First-principles data

H2NiC2N4 in Pnnm; PBEsol+DMFT; largest lasting moment of a d shell in the paramagnet 1.794 μB; largest instantaneous moment of a d shell 1.859 μB
LiBaScBr6 in P-31c; r²SCAN+rVV10; electron density of states mass 18 m_e; effective density of conduction states at 300 K 2e+21 per cm³; distance to the next conduction band 0.00 eV; hole mass 5.1 m_e; hole density of states mass 13 m_e; effective density of valence states at 300 K 1.2e+21 per cm³
Hf2GaBi3 in P-4m2; r²SCAN; nearest neighbours (Ga–Bi) 2.86 Å; nearest neighbours (Hf–Bi) 3.05 Å; nearest neighbours (Hf–Ga) 3.05 Å
LaRhSiO in P4/nmm; r²SCAN; formation energy -2.14 eV per atom
malayaite (CaSnSiO5), mobile electrons; r²SCAN+SOC; Seebeck coefficient at 300 K (doping 1e+18 per cm³) -388 μV/K; Seebeck coefficient at 300 K (doping 1e+19 per cm³) -199 μV/K; Seebeck coefficient at 300 K (doping 1e+20 per cm³) -62 μV/K
a-InGaZnO4, Ir incorporated on the In site, averaged over sites; HSE06 (remark: this method failed its lab check; a learned potential made the glass); transition level above valence band (+2/+1) 1.27 eV; transition level below conduction band (+2/+1) 1.42 eV; transition level above valence band (+1/0) 2.15 eV; transition level below conduction band (+1/0) 0.54 eV
BaZnF4 in Cmc21, Y on Ba's site, in the growth that favours it most; r²SCAN with HSE06 band edges; formation energy with Fermi level at valence band top (charge +1) -3.52 eV; formation energy with Fermi level at valence band top (charge -1) 7.65 eV
Sc2InTe4 in Cmcm; r²SCAN+rVV10 (remark: metallic, and in good metals electrons carry most of the heat); bulk over shear modulus 2.16; longitudinal sound speed 3.67 km/s; transverse sound speed 1.96 km/s; mean sound speed 2.19 km/s; Debye temperature 211 K; minimum lattice thermal conductivity 0.44 W/(m K)
KGd4H3Br8 in Pmm2; r²SCAN; formation energy -1.71 eV per atom
TiCuIn in P6_3/mmc; r²SCAN; unscreened plasma energy of free electrons 3.19 eV; lowest plasmon 13.81 eV; sunlight absorbed by an opaque piece 48 %; daylight through a 10 nm film 28 %; mean interband ε2 from 800 to 2500 nm 27
YBS3O12 in C2/c, Cl on O's site, site 8f at 0.15 0.15 0.32; DD-RSH-CAM; transition level above valence band (+1/-1) 5.55 eV; transition level below conduction band (+1/-1) 5.05 eV
PtIn6Ge2O9 in Fm-3m, donors: 40, acceptors: 10, bias: 0.3, permittivity: 13.4; Kwant, on bands from HSE06 with spin-orbit coupling (remark: with a chosen permittivity of 13.4); tunnelling current at a reverse bias of 0.3 V -0.5 log₁₀ of A/cm²; tunnelling resistance at zero bias 4 log₁₀ of Ω cm²; peak forward tunnelling current -6 log₁₀ of A/cm²
YMg14Ga in P-6m2; r²SCAN; interband ε2 (0.5 eV) 170; interband ε2 (0.75 eV) 112; interband ε2 (1 eV) 73; interband ε2 (1.25 eV) 42; interband ε2 (1.5 eV) 27; interband ε2 (2 eV) 14
KEuIrH6 in F-43m, calculated at 300 K; r²SCAN; cubic forces at classical thermal displacements percent of harmonic 20
AuHg4 in I4/m; SevenNet-l3i5 (machine-learned potential); lowest optical phonon at the zone centre (negative if imaginary) -29.23 cm⁻¹
rubidium phosphate (Rb3PO4) in Pnma, (0 1 0) face, Rb-terminated, with O beneath; r²SCAN; outer atoms move out from slab middle (Rb) -0.20 Å
bismuth sulfochloride (BiSCl) in P3m1; r²SCAN+D3(BJ); calculated band gap 1.94 eV; vs experimental value: BiSCl (Pnma): band gap = 1.9 eV (powder)
BaNiCu2 in R3m; r²SCAN; shear modulus 23.4 GPa; Young's modulus 62.5 GPa; Poisson ratio 0.34; density 6.54 g/cm³; hydrostatic bulk modulus 62.0 GPa; universal anisotropy index 4.9
SrZnGa in C2/m; r²SCAN; nearest neighbours (Ga–Ga) 2.65 Å; nearest neighbours (Zn–Ga) 2.66 Å; nearest neighbours (Sr–Zn) 3.18 Å
Ca3PdIn3Si2 in P-62m; r²SCAN; absorption of a small sphere in water (400 to 700 nm) 17 μm²/μm³; absorption of a small sphere in water (700 to 1350 nm) 4.5 μm²/μm³
Cr4GeTe8 in F-43m; r²SCAN+rVV10 (remark: metallic, and in good metals electrons carry most of the heat); bulk over shear modulus 2.52; longitudinal sound speed 3.24 km/s; transverse sound speed 1.65 km/s; mean sound speed 1.85 km/s; Debye temperature 182 K; minimum lattice thermal conductivity 0.40 W/(m K)
Sr3Mg2As4 in C2/m; TPSS (remark: doubtful: it includes the strain energy of another functional's geometry); formation energy -1.06 eV per atom
ScFeRu in Imma; r²SCAN; interband ε2 (0.5 eV) 56; interband ε2 (0.75 eV) 53; interband ε2 (1 eV) 51; interband ε2 (1.25 eV) 45; interband ε2 (1.5 eV) 36; interband ε2 (2 eV) 25
FeNb5O14 in P-1; HSE06; calculated least direct gap 3.36 eV
Ba2Ag2SeSF2 in P4mm; r²SCAN; largest longitudinal e 0.08 C/m²; largest longitudinal d 1.1 pC/N; largest shear d 2.6 pC/N; size of hydrostatic d 0.4 pC/N; largest longitudinal g 8.2 mV m/N; largest thickness coupling k2 0.1 %
CrPt5Sb in P4/mmm; r²SCAN; width of hyperbolic range 0.00 eV; mean interband ε2 from 800 to 2500 nm 40
CuSc4MnSe8 in R3m; r²SCAN; volume 23.9 Å³ per atom
Ca3C3Te in P-6m2; r²SCAN; energy above hull 116 meV/atom; cohesive energy 5.11 eV/atom; density 3.29 g/cm³; formation energy with spin-orbit coupling -0.631 eV/atom
Pt2CuSn in I4/mmm; r²SCAN; wavelength (dip in reflectance) 550 nm; reflectance (dip in reflectance) 46 %
Mg6AuAl2 in P-62m; r²SCAN; bulk modulus 55 GPa
Tl2MgSn2S6 in C2/m; r²SCAN+SOC; valence spin splitting 0.00 meV; valence spin splitting coefficient α 0.00 eV Å; conduction spin splitting 0.00 meV; conduction spin splitting coefficient α 0.00 eV Å
molybdenum disulfide (MoS2) in P6_3/mmc, Ta incorporated on the Mo sublattice; DD-RSH-CAM (remark: The perfect crystal gains by a distortion that a defect or a carrier set off in another calculation, so it is probably unstable at 0 K, and these numbers are for the undistorted form); transition level above valence band (0/-1) 0.52 eV; transition level below conduction band (0/-1) 1.31 eV